Experimental results

DyNiSb (F-43m, Z = 4, powder) by measurement -> volume of the unit cell 249.8 Å³, or 20.82 Å³ per atom
Zr2Co (tetragonal, I4/mcm, 12 atoms per cell, X-ray diffraction) by measurement -> volume of the unit cell 222 Å³, or 18.50 Å³ per atom